DFT results

Formula  Symmetry  System  Theory  Remark  Result  experimental value
La4O4Se3  Amm2  -  r2SCAN shifted to the HSE06 gap  -  n (E ∥ a, λ = 589 nm) 4.58; n (E ∥ b, λ = 589 nm) 2.39; RI at 589 nm (along c) 2.33  -
RbK4CuAs2  R-3m  -  r2SCAN meta-GGA  -  C33 49.04 GPa; C44 2.37 GPa; isotropic Poisson ratio (VRH) 0.341; longitudinal wave speed c_L in a polycrystal 3.168 km/s; isotropic aggregate V_S 1.557 km/s; Debye temperature from elastic constants 165.0 K  -
Ba(IO3)2·H2O  C2/c  -  r2SCAN meta-GGA  has imaginary modes; without LO-TO splitting  highest-frequency Γ mode without LO–TO splitting 3584 cm^-1  -
YSc3O6  P21/m  N on O's site, site 2e at 0.92 0.25 0.59  r2SCAN with HSE06 band edges  -  ZPL (e⁻ capture at q = 0) 2.40 eV  -
MgGa2GeN4  I-42m  carbon on the nitrogen site  DD-RSH-CAM  -  (1+/0) thermodynamic transition level above the valence band edge 0.41 eV; (1+/0) thermodynamic transition level below the conduction band edge 3.54 eV; (0/1−) thermodynamic transition level above the valence band edge 2.25 eV; (0/1−) thermodynamic transition level below the conduction band edge 1.70 eV  -
amorphous Si4O5N2  -  holes trapped by the film itself  HSE06 hybrid DFT  this method missed its lab check in oxides; a learned potential made the glass; HSE06 spreads holes too much in silica  standard deviation over sites of the vertical charge transition level above the VBM, charge +2 to +1 0.96 eV; standard deviation over sites of the vertical charge transition level above the VBM, charge +1 to 0 0.27 eV  -
PdAu  C2/m  -  r2SCAN meta-GGA  -  intraband plasma frequency 5.50 eV; square root of the mean-square Fermi velocity 5.97 ×10⁵ m/s; electrical resistivity times electron MFP 11.8 ×10⁻¹⁶ Ω m²; lowest free-carrier plasma energy 5.04 eV; Drude plasma energy (maximum over directions) 5.78 eV; electrical resistivity times electron mean free path (ρ·λ) for transport along the best axis 9.74 ×10⁻¹⁶ Ω m²  -
Sc4AgAu2Zn  R-3m  -  r2SCAN meta-GGA  -  unscreened intraband plasma energy 4.27 eV; lowest principal unscreened plasma frequency 4.10 eV; lowest bulk plasmon energy 12.21 eV; −ε′/ε″ (633 nm) 0.13; solar absorptance at zero transmittance 45 %; luminous transmittance of a 10 nm thick film 49 %  -
SrMgAg2  P63/mmc  -  r2SCAN meta-GGA  -  intraband plasma frequency 5.58 eV; square root of the mean-square Fermi velocity 8.32 ×10⁵ m/s; electrical resistivity times electron MFP 13.9 ×10⁻¹⁶ Ω m²; lowest free-carrier plasma energy 4.21 eV; Drude plasma energy (maximum over directions) 6.15 eV; electrical resistivity times electron mean free path (ρ·λ) for transport along the best axis 11.8 ×10⁻¹⁶ Ω m²  -
ScHfRuRh  P4mm  -  r2SCAN meta-GGA  -  elastic tensor component C11 297 GPa; elastic tensor component C12 129 GPa; elastic tensor component C13 101 GPa; elastic tensor component C33 305 GPa; elastic tensor component C44 68.8 GPa; elastic tensor component C66 72.2 GPa  -
MnCuSb2  Amm2  -  r2SCAN meta-GGA  -  Cu NQCC (absolute value) 5.71 MHz; highest NQR transition frequency for Cu 3.09 MHz  -
RbCr(SeO4)2  P-3  -  HSE06 hybrid DFT  -  calculated E_g 4.86 eV  -
MgAg6In  P4/mmm  -  r2SCAN meta-GGA  -  CIELAB lightness L* 88; CIELAB a* -1; b* coordinate in CIELAB colour space 8; C* (CIELAB color) 9  -
TaMnCoRu  F-43m  -  r2SCAN meta-GGA  -  CIELAB lightness L* 79; CIELAB a* 2; b* coordinate in CIELAB colour space -2; C* (CIELAB color) 2  -
Sr2CuGaO3S  P4/nmm  lanthanum on the strontium site, site 2c at 0.25 0.25 0.18  HSE06 hybrid DFT  -  (1+/0) thermodynamic transition level above the valence band edge 2.04 eV; (1+/0) thermodynamic transition level below the conduction band edge 0.02 eV  -
M'-YTaO4  P2/c  -  vdW-DF3-opt1  -  calculated E_g (direct) 4.489 eV  YTaO4 (C2/c): band gap 5.0 eV (transmittance)